- ThRaN2 (P63/mmc, #194): r2SCAN formation energy -1.28 eV per atom
- CsPaSe3 (Pm-3m): PBEsol theoretical band gap 0.92 eV
- LiPdH (P-6m2): r2SCAN with the coupling to phonons Sommerfeld coefficient γ in r2SCAN 1.45 mJ/(mol K²)
- 1T-TiTe2 (P-3m1), sheet, 1 layer: PBEsol+D3(BJ)-ATM cleavage energy 0.94 J/m²
- MnLiP (P42/mmc, #131): r2SCAN+rVV10 volume 15.7 Å³ per atom
- KSb4O6Br (P6/mmm, #191): r2SCAN+rVV10 (remark: without LO-TO splitting) highest zone-center phonon frequency 750 cm⁻¹
- AuNaS2 (P4/mbm, #127): r2SCAN theoretical least direct gap 1.23 eV
- indium selenide chloride (R3m, #160): r2SCAN+rVV10 density 4.77 g/cm³, energy above competing phases 47 meV/atom, cohesive energy 3.22 eV/atom [expt.: InSeCl (CdCl2 type, R-3m): density = 4.52 g/cm³ (experimental density, not X-ray)]
- ordered ZrSe1.5Te0.5 (Cm, #8), (100) in-plane biaxial strain of +1%, no out-of-plane cell relaxation: PBE+D3(BJ) density of states within about 0.2 eV of the Fermi level 0.124 states/eV per atom, energy relative to the unstrained cell 1.616 meV/atom, mean in-plane stress, positive in tension 1.071 GPa
- BaFCl (F-43m, #216): LDA static dielectric constant 12.1
- DyTlP2Se6 (P21, #4): r2SCAN electronic permittivity 7.53
- β-H2CdO2: PBEsol on HSE06 bands + spin-orbit coupling electron mobility at 300 K (mean over directions) 113.4 cm²/(V s), electron mobility at 300 K (in the basal plane) 128.7 cm²/(V s), electron mobility at 300 K (along c) 82.67 cm²/(V s), electron mobility at 300 K (in the strained plane, on average) 128.7 cm²/(V s), electron mobility at 300 K (normal to the strained plane) 82.67 cm²/(V s)
- D022 TaNi3 (I4/mmm): PET-OMat-S (machine-learned potential) volume 12.3 Å³ per atom [expt.: volume = 12.26 Å³/atom (diffraction)]
- AlB2-type tantalum diboride, at 8 GPa: r2SCAN volume 8.9 Å³ per atom [expt.: TaB2 (P6/mmm) at ambient pressure: volume = 8.98 Å³/atom (diffraction)]
- BaFe2S4 (I422): r2SCAN net magnetic moment 0.00 μB per atom
- TaNbAsP (Imm2), -3.6% biaxial strain in the (010) plane: LDA theoretical band gap 0.00 eV